Calculated properties

formula & space group & case & theory & remark & result \\
\hline
Sr3P6O6N8 & P-3 & F on O's site & r²SCAN with HSE06 band edges & further charges may be stable & 0–0 transition energy for electron capture starting from charge state 0 3.34 eV; Franck–Condon shift for electron capture at charge 0 1.77 eV; average phonon energy for electron capture in charge state 0 72 meV; S (Huang–Rhys, lower bound) for e⁻ capture at q = 0 24.5; classical NMP barrier (e⁻ capture, initial charge state 0) 0.35 eV; PL peak position for radiative electron capture by the 0 charge state 1.58 eV \\
rhombohedral ZnSmPO & R-3m & - & r2SCAN & - & ΔHf -2.07 eV/atom \\
monoclinic CrMnF4 & P2_1/c & - & r²SCAN+U & - & slope of Eg versus pressure -37.3 meV/GPa; calculated bandgap volume deformation potential αV 2.99 eV; calculated derivative of the smallest direct gap with respect to ln V 2.81 eV; log-log slope of magnetic moment versus volume 0.07; hydrostatic bulk modulus 80.3 GPa \\
tetragonal Bi2CaO6 & P4_2/mnm & - & r2SCAN & - & hydrostatic bulk modulus 129 GPa \\
BiFeO3 & R3m & - & r²SCAN+U & - & O 2p electron count per atom (filled states) 5.1; occupied O 2p band center relative to the valence band maximum -2.44 eV \\
CaY4Mg3Al4Hf4O24 & I-4 & - & an estimate of Ce³⁺'s light (PBEsol ΔSCF and a learned potential's force constants, scaled to measurement) & - & estimated photon energy of 5d → 4f emission from trivalent cerium 3.02 eV \\
monoclinic Zn3Co2Hf2 & C2/m & - & r2SCAN & - & Hf 5d projected DOS at the Fermi level (states/eV per Hf atom) 0.76; Co 3d projected DOS at the Fermi level (states/eV per Co atom) 0.57; Zn 3d projected DOS at the Fermi level (states/eV per Zn atom) 0.013 \\
tetragonal PdHf & P4/nmm & - & MVS & doubtful: the average over energy may be far from the value at the Fermi level itself, and can even change the other way & average DOS within approximately ±0.4 eV of the Fermi level 0.788 states/eV per atom \\
hexagonal InPtY & P-62m & - & PBEsol + spin-orbit coupling & - & ρa(300 K) 74 micro-ohm cm; electrical resistivity along the c axis at room temperature 29 micro-ohm cm \\
C & Fd-3m & interstitial N & r²SCAN with HSE06 band edges & - & ZPL energy for hole capture by the -1 charge state 4.06 eV; relaxation energy for hole capture in charge state -1 0.08 eV; average phonon energy ⟨ħω⟩ for hole trapping at a defect of charge -1 120 meV; lower-bound Huang-Rhys factor for capture of a hole by the defect with charge -1 0.7; classical activation barrier to radiationless hole capture at a centre of charge -1 47.04 eV; Eem (radiative h⁺ capture, initial charge -1) 3.98 eV \\
Nb2Se3(10-1) [P2_1/m] on bismuth silicon oxide (100) [I23] & - & - & r²SCAN+rVV10 with HSE06 band edges & this method failed a lab check: a barrier's change between two metals on one substrate & p-type Schottky barrier 2.60 eV \\
L21 VCo2Si & - & - & PBEsol+DMFT at 600 K with a fixed double counting, paramagnetic & - & DMFT spectral gap in the paramagnetic state 0.0 eV; DMFT mass enhancement 1.87; DMFT Sommerfeld coefficient Cel/T per formula unit 39.8 mJ/(mol K²); largest equal-time local moment ⟨m_z²⟩^(1/2) from dynamical mean-field theory (DMFT) 1.84 μ_B; largest long-time local moment (z component, paramagnetic DMFT) 0.60 μ_B \\